DFT results

* Ca paired with P in Al₁Ga₁₈In₁₇N₃₆ of 8 nm thickness: VASP (HSE06 on PBE+U geometries) energy level above the valence-band maximum (VBM) 0.8284 eV, barrier to non-radiative electron capture 0.132 eV, log10 of the SRH recombination lifetime -8.30 s, η_IQE at 1000 A cm⁻² 30.8 %
* BaNbO2N (space group P4mm): r²SCAN heat of formation -2.52 eV/atom
* antifluorite K₂S: PBEsol a 7.343 angstrom, mass density 1.850 g cm⁻³, ⟨dNN⟩ 3.180 angstrom, mean K–neighbor distance (4 nearest neighbors) 3.180 angstrom [observed: a = 7.39 Å (fluorite, X-ray diffraction), density 1805 kg/m³, or 1.805 g/cm³ (287 K)]
* NaCl-type LaSe, (001)-plane biaxial strain: +0.5%: PET-OMat-S (machine-learned potential) (remark: without LO-TO splitting) highest optical phonon frequency at Γ 176 cm-1
* NaAg₆Te₄ (space group I4/mmm): r2SCAN+rVV10, from the optical spectrum free-carrier plasma energy 2.49 eV
* NbO2Cl (space group P21/m): r2SCAN+rVV10 heat of formation -2.52 eV/atom
* ScPO4 (space group I41/amd), on the lattice of YPO4: HSE06 theoretical energy gap 6.02 eV [observed: unstrained ScPO4 (I41/amd): band gap 7.2 eV]
* Ca₂Pt₂Si (space group Fdd2): r2SCAN, from the optical spectrum free-carrier plasma energy 2.82 eV
* CsV₂F₆ (space group Imma): r2SCAN+U theoretical energy gap 0.00 eV
* AlPO₄ (space group R3̄m): r2SCAN+rVV10 mass density 2.28 g cm⁻³, ΔE vs. competing phases 43 meV/atom, cohesive energy per atom 5.96 eV/atom [observed: AlPO4 (phase not stated): density 2.56 g/cm³ (specific gravity)]
* MoSe2, doped with 10^19.78 cm⁻³ Nb, grown at 1100 °C with anion share 0.7: VASP (PBEsol) decimal logarithm of the hole number density per cubic centimetre 19.78, acceptor level measured from the valence-band edge 0.0840 eV, log10 of the solid solubility limit in atoms/cm³ 21.17, thermodynamic supersaturation -0.813 eV
* CsBr (space group Fm-3m), on the lattice of CsI: GW (G0W0 from PBE) theoretical energy gap 6.68 eV [observed: unstrained CsBr (Pm-3m): band gap 7.3 eV]
* LiI (space group Fm-3m), -0.75% biaxial strain in the (001) plane: PBEsol (remark: doubtful) harmonic average of the effective mass of holes over crystal directions 0.645 m_e
* NbVCN (space group P3m1): SevenNet-0 (machine-learned potential) modulus of rigidity (Hill average) 103.0 GPa, isotropic Young's modulus in the Voigt–Reuss–Hill (VRH) scheme 273.9 GPa, elastic stiffness constant C11 402.9 GPa, elastic stiffness constant C12 193.7 GPa, elastic stiffness constant C13 154.8 GPa, elastic stiffness constant C33 619.5 GPa
* Mg₅Hg₃Sb (space group P6₃/mcm), anion: Sb: r²SCAN hydrolysis energy (forming SbH₃) -1.74 eV per H₂O
* LiCuIn2Se4 (space group I-4): r2SCAN+rVV10 mass density 5.13 g cm⁻³, ΔE vs. competing phases 5 meV/atom, cohesive energy per atom 3.51 eV/atom
* Nb: GFN1-xTB (tight binding) atomic volume 19.1 Å³ per atom [observed: volume 18.07 Å³/atom (diffraction)]
* K₂O₂ (space group P6̄2m): r²SCAN mass density 2.56 g cm⁻³, ΔE vs. competing phases 26 meV/atom, cohesive energy per atom 3.00 eV/atom [observed: K2O2 (Cmce): density 2.4 g/cm³]
* CaSnH (space group P4/nmm): PBEsol heat of formation -0.58 eV/atom
* ZrNbC2 (space group Pmmn), 2 + 2 superlattice: PBEsol bulk modulus B 277 GPa
* rock-salt TiC (space group Fm-3m), at 9 GPa: PBEsol a 4.248 angstrom, mass density 5.188 g cm⁻³, ⟨dNN⟩ 2.124 angstrom, min. C–1NN distance 2.124 angstrom, longest C bond length in the first coordination shell 2.124 angstrom, ΔV/V0 -3.114 % [observed: TiC (B1 (NaCl), Fm-3m) at ambient pressure: a = 4.328 Å (MC_x); TiC (Fm-3m) at ambient pressure: density 4.92 g/cm³ (298 K)]
* Zr₅NiSn₃ (space group P6₃/mcm): r²SCAN mass density 7.64 g cm⁻³, ΔE vs. competing phases 27 meV/atom, cohesive energy per atom 5.38 eV/atom, D(EF) 0.89 per eV per atom
* Hf₂TiC₃ (space group P3̄m1): PBEsol atomic volume 11.5 Å³ per atom
* ZrCl₃ (space group R3̄c): r2SCAN+D4 mass density 3.25 g cm⁻³, ΔE vs. competing phases 98 meV/atom, D(EF) 0.24 per eV per atom [observed: ZrCl3 (phase not stated): density 3.05 g/cm³]
* AlAs: PBE+D4 harmonic average of the effective mass of holes over crystal directions 0.241 m_e
* TlAl₂ClF₆ (space group P4bm): HSE06 theoretical energy gap 4.99 eV
* Cl (space group Cmce): r2SCAN+D3 atomic volume 26.4 Å³ per atom [observed: volume 28.35 Å³/atom (100 K, diffraction)]
* TiCuAl (space group Amm2), without spin polarization: r²SCAN atomic volume 14.4 Å³ per atom
* ZnCO₃ (space group R3̄c), lattice fixed to that of CdCO₃: r²SCAN CBM effective mass 0.57 m_e
* Ra₅Ba₃Te₈I₈ (space group Cm): r2SCAN+rVV10 mass density 6.04 g cm⁻³, cohesive energy per atom 3.69 eV/atom
* Rb₆TeSe₂ (space group Immm): LDA modulus of rigidity (Hill average) 6.65 GPa, isotropic Young's modulus in the Voigt–Reuss–Hill (VRH) scheme 17.68 GPa, maximum phonon frequency at Γ (simulation cell) 109.0 cm-1, ΔH_mix relative to Rb₂Se (Fm3̄m) and Rb₂Te (Fm3̄m) 5.107 meV/atom, isotropic Poisson ratio (VRH) 0.328, isotropic aggregate VP 2.715 km s⁻¹
* Sn (space group Fd3̄m), P = 8 GPa: PBE modulus of rigidity (Hill average) 21.83 GPa, isotropic Young's modulus in the Voigt–Reuss–Hill (VRH) scheme 59.47 GPa, elastic stiffness constant C11 90.81 GPa, elastic stiffness constant C12 62.42 GPa, elastic stiffness constant C44 29.13 GPa [observed: Sn (Fd-3m) at ambient pressure: C44 36.2 GPa (semiconducting form); Sn (I41/amd) at ambient pressure: shear modulus 20.8 GPa (polycrystal, rolled); Sn (diamond, Fd-3m) at ambient pressure: C12 29 GPa; Sn (gray tin, Fd-3m) at ambient pressure: C11 69 GPa (300 K); Sn (β (tetragonal), I41/amd) at ambient pressure: Young's modulus 44 GPa]